Calculated properties

Cu3Zr2Sc [Cmmm, No. 65] by r2SCAN meta-GGA => Sc 3d electron count per atom (filled states) 1.9, occupied Sc 3d band center relative to the Fermi level -2.03 eV, Zr 4d electron count per atom (filled states) 3.3, occupied Zr 4d band center relative to the Fermi level -1.95 eV, Cu 3d electron count per atom (filled states) 9.6, occupied Cu 3d band center relative to the Fermi level -3.38 eV
MgAgK3Cl6 [R-3m, No. 166] by r²SCAN+SOC => hole-band spin splitting 0.00 meV, linear spin-splitting coefficient for holes 0.00 eV Å, conduction band spin-splitting energy 0.00 meV, spin-splitting coefficient α for conduction electrons 0.00 eV Å
CrCoO4 [Pnma, No. 62] by r²SCAN+U => G 22.7 GPa, modulus of elasticity in tension 56.3 GPa, Poisson's ratio (μ) 0.24, crystal density 3.88 g cm⁻³, bulk modulus under hydrostatic loading 36.4 GPa, universal anisotropic index 1.6 [expt.: CrCoO4 (phase not stated): density 4 g/cm³ (298 K)]
CaPtF6 [R-3] by r2SCAN meta-GGA => average vibrational frequency of the calcium atoms 221 1/cm, average vibrational frequency of the platinum atoms 193 1/cm, average vibrational frequency of the fluorine atoms 318 1/cm
PtCoW [Imm2, No. 44], -2% uniaxial strain along [010] by GGA-PBEsol => electronic DOS in a window of about ±0.2 eV centered on the Fermi energy 0.767 states/eV per atom, ⟨v_F⟩ 3.944 10⁵ m/s, E_strain 3.634 meV atom⁻¹, uniaxial normal stress (compression negative) -4.361 GPa
Pt2Ni2GeSi [P4mm, No. 99] by r2SCAN meta-GGA => electric field gradient V_zz at Ni 1.49 ×10²¹ V/m², η_Q(Ni) 0.32, abs(C_Q) for Ni 5.82 MHz, max. NQR freq. (Ni) 2.96 MHz, electric field gradient V_zz at Ge -4.49 ×10²¹ V/m², η_Q(Ge) 0.00
NaCeGa4S8 [Fddd] by HSE06 hybrid DFT => calculated energy gap 3.2 eV
AuAs3 [Pmm2] by r2SCAN meta-GGA => interband ε_2 at 3 eV 17, interband ε_2 at 5 eV 5.4
CaAg4Si2 [Cmmm] by r2SCAN meta-GGA (remark: metallic, and in good metals electrons carry most of the heat) => Pugh's ductility index (B/G) 2.51, longitudinal sound velocity v_L 4.46 km s⁻¹, sound velocity v_T (shear mode) 2.27 km s⁻¹, mean acoustic wave velocity 2.55 km s⁻¹, Debye temperature 286 K, κ_ph,min 0.71 W/(m K)
AgFr2Br5 [I4mm, No. 107] by r²SCAN+rVV10 => VB1–VB2 splitting 0.07 eV
MgHfN2 [I41/amd], interstitial H by r2SCAN meta-GGA (remark: may include the filling of a band) => single-atom hydrogen binding energy in the host -1.65 eV
post-aragonite CaCO3, at 4 GPa by HSE06 hybrid DFT => calculated minimum vertical band gap 6.441 eV
Ba2NbN3 [C2/c], at 300 K by r2SCAN meta-GGA => lattice contribution to the thermal conductivity parallel to a 2.2 W/(m K), lattice thermal conductivity along [010] 1.6 W/(m K), phonon thermal conductivity parallel to c 1.7 W/(m K)
orthorhombic BaSi2 [Pnma, No. 62] by evGW@r²SCAN => calculated minimum vertical band gap 1.656 eV [expt.: BaSi2 (Pnma): smallest direct gap 1.39 eV (film, 500 nm, 295 K, direct absorption edge from photocurrent spectrum)]
Ga2Bi5O12 [C2/m, No. 12] by r2SCAN meta-GGA => ρλ product along the least favorable axis 165 ×10⁻¹⁶ Ω m², spin polarization of the current -83 %
ordered Sn0.75Ge0.25Te [P2/c, No. 13], +3% uniaxial strain along [001], other dimensions held by GGA-PBEsol (remark: doubtful: the gap is so narrow that the bands may be crossed or inverted) => calculated minimum vertical band gap 0.076 eV
C6H10N2S2 [C2/c, No. 15] by r²SCAN+rVV10 => formation energy -0.1 eV/atom
amorphous W56Cu39P5 by r2SCAN meta-GGA (remark: a learned potential made the glass; some cells are partly ordered; this method failed its lab check) => total thermal conductivity at 100 K 2.03 W/(m K), total thermal conductivity at 150 K 2.87 W/(m K), total thermal conductivity at 200 K 3.67 W/(m K), total thermal conductivity at 250 K 4.46 W/(m K), total thermal conductivity at 400 K 6.81 W/(m K), total thermal conductivity at 500 K 8.37 W/(m K)
Ba3Te2Se [Immm, No. 71], n-type carriers by r²SCAN+SOC => Seebeck coefficient at 600 K and a carrier concentration of 1e+18 cm⁻³ -583 μV K⁻¹, Seebeck coefficient at 600 K and a carrier concentration of 1e+19 cm⁻³ -385 μV K⁻¹, Seebeck coefficient at 600 K and a carrier concentration of 1e+20 cm⁻³ -196 μV K⁻¹, Seebeck coefficient at 600 K and a carrier concentration of 1e+21 cm⁻³ -61 μV K⁻¹
Zn2OSe(102) [I-42d, No. 122] by r2SCAN meta-GGA => surface energy 0.5 J m⁻²
Mg2SbO2(AsO4) [Cmcm] by r2SCAN meta-GGA => abs(C_Q) for Sb 378 MHz, max. NQR freq. (Sb) 112 MHz, electric field gradient V_zz at As 3.21 ×10²¹ V/m², η_Q(As) 0.83, abs(C_Q) for As 24.2 MHz, max. NQR freq. (As) 13.4 MHz
Hg2SrLiF8 [P-1, No. 2] by r2SCAN meta-GGA => magnitude of m_s(Hg) with SOC 0.16 μB, total spin magnetic moment with spin-orbit coupling 0.96 μB per formula unit
VRh3Na4S8 [R-3m, No. 166] by r2SCAN meta-GGA => E_hull 21 meV atom⁻¹, cohesive energy E_c 4.07 eV/atom, crystal density 4.13 g cm⁻³
PtTeBr2 [P-1, No. 2] by HSE06 hybrid DFT => calculated electronic band gap of a single layer 1.74 eV